DFT results

We ran r2SCAN+U on Ba4CaCu2Cr4F28 (C2) and found that its EFG V_zz (Ca) is 2.22 ×10²¹ V/m², its EFG asymmetry (Ca) is 0.60, its modulus of the calcium nuclear quadrupole coupling e²Qq/h is 2.19 MHz, its highest-frequency Ca NQR line is 0.452 MHz, its EFG V_zz (Cu) is -18.1 ×10²¹ V/m² and its EFG asymmetry (Cu) is 0.74.

When Ga3AlP2Sb2 (P3m1) is calculated with OFR2, the formation enthalpy is -0.3 eV per atom.

We ran r2SCAN on CaCr6Ge6 (Amm2) and found that its formation enthalpy is -0.1 eV per atom.

When a neutral Co-on-Ge antisite defect in SrCo2GeN (Cmcm) (supercell of 30 atoms) is calculated with PBEsol+DMFT, the largest screened d-shell local moment in the paramagnetic phase is 1.436 Bohr magnetons and the largest equal-time local magnetic moment of any d shell is 1.802 Bohr magnetons.

We ran HSE06 on Rb2CoPt2S4 (C2/m) and found that its computed direct gap E_g^dir is 2.26 eV and its computed SOC-corrected band gap is 1.99 eV.

When Tl2TiI4Br2 (C2/m) is calculated with r2SCAN+rVV10, the electron effective mass along b is 1.0 m₀, the electron effective mass at 15° from the c axis is 1.5 m₀ and the electron effective mass at 15° from the normal to the bc plane is 5.6 m₀.

When BaCuIn5 (P4/mmm) is calculated with WC, the volume per atom is 26 Å^3/atom.

When LaCuAs (P6_3/mmc) is calculated with r2SCAN, the average Bader volume per La atom is 22.7 Å^3, the average Bader volume per Cu atom is 16.8 Å^3 and the average Bader volume per As atom is 24.9 Å^3.

When Ra2PtH4 (I4/mmm) is calculated with r2SCAN, the electronic band gap at the r2SCAN level without SOC is 2.13 eV.

We ran HSE06+D3 on hexagonal ReB2 (P63/mmc) and found that its Θ_D is 785 K. Measurements on ReB2 (P63/mmc) find a Debye temperature of 731 K (hexagonal ReB2 type, 295 K, from elastic constants, resonant ultrasound spectroscopy).

When Tl2TeCl6 (Fm-3m) is calculated with r2SCAN+rVV10, the E_above_hull is 0.0 meV/atom, the cohesive energy E_c is 2.71 eV per atom, the density ρ is 4.97 g/cm³ and the E_form (SOC) is -0.980 eV per atom.

We ran HSE06 + SOC on holes in PbTe (P63/mmc) and found that its Seebeck coefficient at 900 K and a carrier concentration of 1e+19 cm⁻³ is 9 uV/K, its Seebeck coefficient at 900 K and a carrier concentration of 1e+20 cm⁻³ is 71 uV/K and its Seebeck coefficient at 900 K and a carrier concentration of 1e+21 cm⁻³ is 140 uV/K.

When interstitial Ti in amorphous Al2O3 (mean over sites) is calculated with HSE06 (remark: this method missed its lab check; a learned potential made the glass; only 1 of 6 sites gave a value), the vertical transition level (+2 → +1) relative to the valence band maximum is 5.05 eV, the vertical (Franck–Condon) +2 → +1 transition level below the CBM is 0.39 eV, the vertical transition level (+1 → 0) relative to the valence band maximum is 5.37 eV and the vertical (Franck–Condon) +1 → 0 transition level below the CBM is 0.06 eV.

When Ba3Mn2WO9 (P-3m1) is calculated with r2SCAN+U, the G is 75.6 GPa, the Young's modulus (Y) is 193 GPa, the Poisson's ratio ν is 0.28, the density ρ is 7.14 g/cm³, the hydrostatic bulk modulus is 143 GPa and the universal anisotropy factor A_U is 0.74.

When Sn incorporated on the In sublattice in AgMg2InTe4 (I-42m) is calculated with r2SCAN+rVV10 with HSE06 band edges, the luminescence band width at 300 K for capture of a hole by the defect with charge 0 is 0.28 eV.

When Hg3S2Te (I-4m2) is calculated with r2SCAN, the softest optical mode frequency at q = 0 (negative if unstable) is 11.74 cm^-1.